Calculated properties

According to r2SCAN, Au4In2Ga [Cmcm] has an In-site Vzz of -4.54 ×10²¹ V/m², a η of the EFG at In of 0.07, an In quadrupolar coupling constant CQ (absolute value) of 84.8 MHz, a highest zero-field quadrupole resonance frequency of the In nuclei of 14.1 MHz, a Ga-site Vzz of -10.3 ×10²¹ V/m² and a η of the EFG at Ga of 0.98.
At the r2SCAN+rVV10 level, Bi [I4/mmm] shows a Bi-site Vzz of -23.5 ×10²¹ V/m², a η of the EFG at Bi of 0.00, a Bi quadrupolar coupling constant CQ (absolute value) of 240 MHz and a highest zero-field quadrupole resonance frequency of the Bi nuclei of 40.0 MHz. In the lab, Bi (R-3m) shows a quadrupole coupling of 48.8 MHz (for Bi, for ²⁰⁹Bi, at 300 K, by nuclear quadrupole resonance, on a polycrystal).
According to r2SCAN, CaAs2 [Cmcm] has a Ca-site Vzz of -0.71 ×10²¹ V/m², a η of the EFG at Ca of 0.02, a Ca quadrupolar coupling constant CQ (absolute value) of 0.703 MHz and a highest zero-field quadrupole resonance frequency of the Ca nuclei of 0.151 MHz.
At the r2SCAN+U level, Ba2UPuO6 [I4/m] shows a Ba-site Vzz of -13.4 ×10²¹ V/m², a η of the EFG at Ba of 0.04, a Ba quadrupolar coupling constant CQ (absolute value) of 76.2 MHz and a highest zero-field quadrupole resonance frequency of the Ba nuclei of 38.1 MHz.
According to r2SCAN, Ca2CdN2 [I4/mmm] has a N-site Vzz of 5.65 ×10²¹ V/m², a η of the EFG at N of 0.00, a N quadrupolar coupling constant CQ (absolute value) of 2.79 MHz and a highest zero-field quadrupole resonance frequency of the N nuclei of 2.09 MHz.
According to r2SCAN+rVV10, Cs2BiBr5 [Pnma] has a Cs-site Vzz of 3.55 ×10²¹ V/m², a η of the EFG at Cs of 0.87, a Cs quadrupolar coupling constant CQ (absolute value) of 0.294 MHz, a highest zero-field quadrupole resonance frequency of the Cs nuclei of 0.058 MHz, a Bi-site Vzz of 18.4 ×10²¹ V/m² and a η of the EFG at Bi of 0.28.
According to r2SCAN+rVV10, Sr3Pa2MgP6 [C2/m] has a Pa-site Vzz of 8.12 ×10²¹ V/m², a η of the EFG at Pa of 0.14, a Mg-site Vzz of 0.174 ×10²¹ V/m², a η of the EFG at Mg of 0.18, a Mg quadrupolar coupling constant CQ (absolute value) of 0.839 MHz and a highest zero-field quadrupole resonance frequency of the Mg nuclei of 0.250 MHz.
At the r2SCAN level, YZn9In2 [R-3m] shows an Y-site Vzz of 2.51 ×10²¹ V/m², a η of the EFG at Y of 0.00, an In-site Vzz of -5.39 ×10²¹ V/m², a η of the EFG at In of 0.00, an In quadrupolar coupling constant CQ (absolute value) of 101 MHz and a highest zero-field quadrupole resonance frequency of the In nuclei of 16.8 MHz.
At the r2SCAN level, Tl2AgBiF6 [C2/m] shows a Tl-site Vzz of -4.51 ×10²¹ V/m², a η of the EFG at Tl of 0.60, an Ag-site Vzz of 4.62 ×10²¹ V/m², a η of the EFG at Ag of 0.11, a Bi-site Vzz of -6.22 ×10²¹ V/m² and a η of the EFG at Bi of 0.36.
At the r2SCAN level, Y2GaSbO7 [Imma] shows a Ga-site Vzz of -5.80 ×10²¹ V/m², a η of the EFG at Ga of 0.71, a Ga quadrupolar coupling constant CQ (absolute value) of 24.0 MHz, a highest zero-field quadrupole resonance frequency of the Ga nuclei of 12.9 MHz, a Sb-site Vzz of 13.7 ×10²¹ V/m² and a η of the EFG at Sb of 0.31.
According to r2SCAN+rVV10, Rb2NaAlSb2 [Ibam] has a Rb-site Vzz of -2.37 ×10²¹ V/m², a η of the EFG at Rb of 0.07, a Rb quadrupolar coupling constant CQ (absolute value) of 7.66 MHz, a highest zero-field quadrupole resonance frequency of the Rb nuclei of 3.83 MHz, a Na-site Vzz of 0.88 ×10²¹ V/m² and a η of the EFG at Na of 0.17.
At the r2SCAN level, Ba2CaBiO5 [Cmc21] shows a Ca-site Vzz of 3.20 ×10²¹ V/m², a η of the EFG at Ca of 0.54, a Ca quadrupolar coupling constant CQ (absolute value) of 3.15 MHz, a highest zero-field quadrupole resonance frequency of the Ca nuclei of 0.655 MHz, a Bi-site Vzz of -19.8 ×10²¹ V/m² and a η of the EFG at Bi of 0.63.
At the r2SCAN level, Ca3Mg3InGa2 [P-62m] shows a Ga-site Vzz of 6.53 ×10²¹ V/m², a η of the EFG at Ga of 0.00, a Ga quadrupolar coupling constant CQ (absolute value) of 27.0 MHz and a highest zero-field quadrupole resonance frequency of the Ga nuclei of 13.5 MHz.
At the r2SCAN+U level, RaMn(PO4)F2 [P21/c] shows a Ra-site Vzz of 22.1 ×10²¹ V/m², a η of the EFG at Ra of 0.96, a P-site Vzz of -2.27 ×10²¹ V/m² and a η of the EFG at P of 0.46.
At the r2SCAN level, CaAl [Cmcm] shows a Ca-site Vzz of 0.84 ×10²¹ V/m², a η of the EFG at Ca of 0.76, a Ca quadrupolar coupling constant CQ (absolute value) of 0.832 MHz, a highest zero-field quadrupole resonance frequency of the Ca nuclei of 0.167 MHz, an Al-site Vzz of 2.62 ×10²¹ V/m² and a η of the EFG at Al of 0.05.
At the r2SCAN+rVV10 level, Tl3Bi3PaSe8 [R-3m] shows a Tl-site Vzz of -6.18 ×10²¹ V/m², a η of the EFG at Tl of 0.43, a Bi-site Vzz of 7.65 ×10²¹ V/m², a η of the EFG at Bi of 0.57, a Bi quadrupolar coupling constant CQ (absolute value) of 78.1 MHz and a highest zero-field quadrupole resonance frequency of the Bi nuclei of 12.7 MHz.